Computed values

Formula & Symmetry & System & Theory & Result & experimental value \\
\hline
TmScTeS2 & Pmmn & - & DFT-r2SCAN & formation energy -2.03 eV/atom & - \\
filled skutterudite LaRu4As12 & - & - & DFT-PBEsol & mean linear thermal expansion at 300 K in the full quasi-harmonic approximation by PBEsol 8.7 10⁻⁶/K; share of the other modes' expansion at 300 K that stiffening modes cancel, by PBEsol 0.0 % & - \\
Al2La & #227 & at the lattice parameters of Mg2La & optB88-vdW & density of states within about 0.2 eV of the Fermi level 0.780 states/eV per atom & - \\
CoCO3 & #167 & - & DFT-r2SCAN & volume 9.2 Å³/atom & volume 9.37 Å³/atom (diffraction) \\